DFT results

- Ir2Si/Si(001) interface, with interfacial P: DFT (r2SCAN) interface energy -0.12 J m-2
- gallium(110) slab (Cmcm, no. 63), 10.5 Å thick: DFT (PBEsol) work function 4.2 eV; vs expt.: Ga (Cmce): work function = 4.2 eV